Computed values

CmPt (Pnma, orthorhombic)
functional: r2SCAN
volumetric mass density: 15.91 g/cm³
decomposition energy (negative if stable): -99 meV per atom
E_coh: 5.96 eV atom⁻¹
DOS(E_F): 0.50 per eV per atom

MgHgO2 (R-3m), temperature: 300, bands: hse06, doping: 19
functional: Boltzmann transport with scattering in proportion to the density of states (r2SCAN's bands fitted to HSE06's, with spin-orbit coupling)
thermopower at n = 10¹⁹ cm⁻³ and T = 300 K with a scattering rate proportional to the density of states: -340 μV K⁻¹
p-type Seebeck coefficient S (10¹⁹ cm⁻³, 300 K, DOS-proportional scattering): 313 μV K⁻¹

Pb2MgS2Se (P-3m1)
functional: PBEsol
C33: 99.92 GPa
C44: 44.53 GPa
Poisson's ratio (Hill): 0.288
longitudinal sound speed in the polycrystalline material: 3.913 km s⁻¹
isotropic aggregate V_S: 2.133 km s⁻¹
Debye characteristic temperature from elastic data: 246.4 K

tungsten molybdenum sulfide (WMoS3) (R3m, rhombohedral)
functional: r2SCAN+rVV10
volume: 16.6 Å³ per atom

YBC (Cmcm)
functional: r2SCAN+rVV10
solar absorptivity of a planar surface: 53 %
plasmonic quality factor −ε_1/ε_2 at 633 nm: 0.00
R at 633 nm: 45 %
polarization-dependent reflectance difference (633 nm): 20 points

L12 ScAl3 (Pm-3m), +2.4% biaxial strain in the (111) plane, other dimensions held
functional: WC
mean density of states in a window of roughly ±0.2 eV centred on E_F: 0.354 states/eV per atom
average electron speed at the Fermi level: 6.662 10⁵ m/s

LaTeF (P63/mmc, hexagonal)
functional: HSE06
calculated smallest direct gap: 1.62 eV

TiO2 (P3121), N substituting for O, 1 in 18
functional: PBE0
calculated energy separation between the highest filled and lowest empty states: 2.948 eV
cell spin magnetic moment: 1 Bohr magnetons
maximum local spin moment: 0.614 Bohr magnetons

LiMg (P-6m2)
functional: PBE
mean density of states in a window of roughly ±0.2 eV centred on E_F: 0.489 states/eV per atom

Ca3Mn2Ge3O12 (I41/a, tetragonal)
functional: r2SCAN+U
volumetric mass density: 4.53 g/cm³
decomposition energy (negative if stable): -32 meV per atom
measured: Ca3Mn2Ge3O12 (garnet, Ia-3d): density 4.54 g/cm³ (X-ray density)

W-Ta compound W2Ta (P-3m1, trigonal)
functional: PBEsol
mean density of states in a window of roughly ±0.2 eV centred on E_F: 0.425 states/eV per atom
direction-averaged Drude plasma frequency: 7.401 eV
bare in-plane plasma frequency ω_p,ab: 7.375 eV
Drude ħω_p (c-axis component): 7.451 eV
product of resistivity and electron mean free path, averaged over directions: 8.588 10⁻¹⁶ Ω m²
in-plane ρλ product: 8.688 10⁻¹⁶ Ω m²

rhombohedral Sb (R-3m), -2% biaxial strain in the (0001) plane
functional: PBEsol
volume: 29.4 Å³ per atom
measured: unstrained Sb (R-3m): volume 30.21 Å³/atom (299 K, diffraction)

HfVF6 (Fm-3m)
functional: a test of r2SCAN+U's magnetic order (no splitting calculated)
average altermagnetic spin splitting (HSE06): 0.000 eV

LiHfNSe (Pmmn)
functional: r2SCAN+rVV10
remark: without LO-TO splitting
highest optical phonon frequency at Γ: 672 cm^-1

YH2S2I (P21/m, monoclinic)
functional: r2SCAN+D4
formation energy from the elements: -1.14 eV atom⁻¹

K2MoO3Se (C2/m)
functional: r2SCAN+rVV10
volume: 20.8 Å³ per atom

silver nickel chloride (AgNi2Cl6) (C2/m, monoclinic)
functional: r2SCAN
volumetric mass density: 3.64 g/cm³
decomposition energy (negative if stable): 26 meV per atom
E_coh: 3.08 eV atom⁻¹
DOS(E_F): 0.24 per eV per atom

Ba (Im-3m, cubic), at 3 GPa
functional: r2SCAN
volume: 50.5 Å³ per atom
measured: Ba (Im-3m) at ambient pressure: volume 63.44 Å³/atom (300 K, diffraction)

full-Heusler Co2FeGa
functional: PBE
maximum local magnetic moment: 2.77 Bohr magnetons
magnetization: 1.25 T
abs(P(E_F)): 68 %
energy advantage of parallel spin alignment over the best alternative arrangement: 141 meV per magnetic atom
measured: saturation moment per atom 1.29 μB (at 4.2 or 5 K)

Mn-Ga-Al compound MnGaAl (I4mm, tetragonal)
functional: r2SCAN
volume: 14.5 Å³ per atom

KCrCl3 (Cc)
functional: r2SCAN+U
maximum local magnetic moment: 3.45 Bohr magnetons
magnetization: 0.00 T
energy advantage of parallel spin alignment over the best alternative arrangement: -11 meV per magnetic atom

Ti8Nb (P-62m)
functional: r2SCAN
volumetric mass density: 5.12 g/cm³
E_coh: 4.86 eV atom⁻¹

NaCaP (P-62m)
functional: DD-RSH-CAM
calculated E_g^dir − E_g (DD-RSH-CAM): 0.00 eV

delta-Al(OH)3
functional: HSE06
calculated electronic band gap: 7.90 eV